- CsNi4CuSnS2 [P4/mmm]: r²SCAN+rVV10 volume 16.6 Å³/atom
- gamma-Li3PO4: PBEsol volume 9.8 Å³/atom [experimental value: volume 9.93 Å³/atom (diffraction)]
- Al4CO4 [Cmc21], +0.5% biaxial strain in the (001) plane: PBEsol volume 12.5 Å³/atom [experimental value: unstrained Al4CO4 (Cmc21): volume 12.46 Å³/atom (diffraction)]
- Ca2Au4Ga3Ge (calcium gold gallium germanide) [P-4m2]: r2SCAN volume 20.4 Å³/atom
- CsTlCoBr4 [P21/m]: r²SCAN+U+rVV10 volume 33.9 Å³/atom
- Sr-Pt-In compound Sr2Pt3In5 [Cmc21]: r2SCAN volume 23.1 Å³/atom
- TiSi2N4 [C2/m]: r2SCAN volume 11.7 Å³/atom
- Na2HgSnSe2S2 [C2]: SevenNet-0 (machine-learned potential) volume 29.9 Å³/atom
- 33R-SiC [R3m], ε_biax = +2.4% in the (10-10) plane: PET-OMAD-S (machine-learned potential) volume 10.8 Å³/atom [experimental value: unstrained SiC (P3m1): volume 10.33 Å³/atom (diffraction)]
- BaIrGeO6 [P312], ε_biax = +2% in the (0001) plane: N12 volume 14.7 Å³/atom
- SiSe2 [C222]: rev-vdW-DF2 volume 25.0 Å³/atom [experimental value: SiSe2 (Ibam): volume 28.25 Å³/atom (diffraction)]
- Mg-Ag-In compound Mg5AgIn2 [Imm2]: r2SCAN volume 21.4 Å³/atom
- Sn2GeN4 [Imma]: PET-MAD-S 1.6 (machine-learned potential) volume 12.1 Å³/atom
- Ni-Cu-Ga compound Ni3Cu2Ga [Cmmm], under uniaxial strain of +3% in the [001] direction: PBEsol volume 11.1 Å³/atom
- LiUHfS4 (lithium uranium hafnium sulfide) [Imma]: r2SCAN volume 23.6 Å³/atom
- HfW2S8 (hafnium tungsten sulfide) [P-3m1]: r²SCAN+D3(BJ) volume 25.3 Å³/atom
- infinite-layer SrCuO2 [P4/mmm]: LAK volume 13.7 Å³/atom
- Au2AlTe3 [Cc]: r²SCAN+rVV10 volume 29.6 Å³/atom
- Mg2Sc2Sn2O9 (magnesium scandium tin oxide) [P-3c1]: HSE06 volume 11.4 Å³/atom
- Fr2LiGdI6 (francium lithium gadolinium iodide) [Fm-3m]: r²SCAN+rVV10 volume 42.5 Å³/atom
- CeS2 [P4/nmm]: PBEsol volume 20.1 Å³/atom [experimental value: CeS2 (Pnma): volume 22.42 Å³/atom (diffraction)]
- Au-Cd compound Au3Cd [I4/mmm]: r2SCAN volume 18.0 Å³/atom [experimental value: Au3Cd (P4/mmm): volume 17.46 Å³/atom (diffraction)]
- Ce4PSe3 [Cmmm]: r²SCAN+rVV10 volume 26.9 Å³/atom
- La-Pt-In-Sn compound La3Pt3InSn2 [Amm2]: BEEF-vdW volume 24.6 Å³/atom